First-principles data

Experiment gives unstrained LiI (Fm-3m) a volume of 27.00 Å³/atom (diffraction). We ran DFT (LDA) on LiI (Fm-3m) (-1.5% biaxial strain in the (001) plane) and found that its cell volume per atom is 24.2 Å³/atom.
We ran DFT-r2SCAN on Nb₂ZrB₂ (Pmmn, no. 59) (spin-paired calculation) and found that its cell volume per atom is 13.8 Å³/atom.
We ran DFT-PBEsol on AlCuTi₂ (P4/mmm, no. 123) and found that its cell volume per atom is 14.7 Å³/atom.
When PrBi6Te (P4/nmm) is calculated with DFT-r2SCAN, the cell volume per atom is 33.6 Å³/atom.